First-principles data

r²SCAN+rVV10 gives Ir3CoRh4Mn4Si4 (P-43m, No. 215) (remark: doubtful: it includes the strain energy of another functional's geometry) a formation energy from the elements of -0.66 eV atom⁻¹.
DFT (PBEsol) predicts that RhIrCo4Si2 (P-4m2, No. 115) has a formation energy from the elements of -0.28 eV atom⁻¹.
r²SCAN+rVV10 predicts that cubic CeO2 has a compression modulus of 197 GPa. When CeO2 (Fm-3m) is measured, the bulk modulus is 202 GPa (cubic fluorite, high-pressure powder XRD).
r²SCAN shifted to the HSE06 gap gives Be2EuK2F8 (R-3m, No. 166) a direct-transition absorption onset at α = 1 × 10⁴ cm⁻¹ of 4.94 eV, a calculated absorption onset relative to the band gap of 1.14 eV, a direct-transition absorption onset at α = 10 × 10⁴ cm⁻¹ of 5.74 eV, an optical absorption coefficient for vertical transitions at a wavelength of 589 nm of 0.00 per μm and a theoretical maximum power conversion efficiency of a 0.5 μm thick solar cell from direct absorption of 0.0 %.